Simulation summary

rhombohedral Ca2Pd3Sb (R-3m) by DFT-r2SCAN => distance between the nearest palladium and antimony atoms 2.73 Å, distance between the nearest calcium and palladium atoms 3.17 Å
orthorhombic MgAl2S4 (Pnma) by a hybrid's calculation of manganese's light (HSE06 ΔSCF on r²SCAN+U's structure, scaled to measurement) => Mn²⁺ emission energy 1.789 eV
orthorhombic Ba2MnO4 (Pnma), (1 0 1) facet by DFT-r2SCAN => surface formation energy 0.7 J/m²
tetragonal CrPd4 (I4/m), (0 0 1) facet, 5.8 Å slab by PBEsol+DMFT (remark: not the ground state) => largest local d moment surviving at long times in the paramagnet 4.524 μ_B, maximum equal-time d-shell moment 4.585 μ_B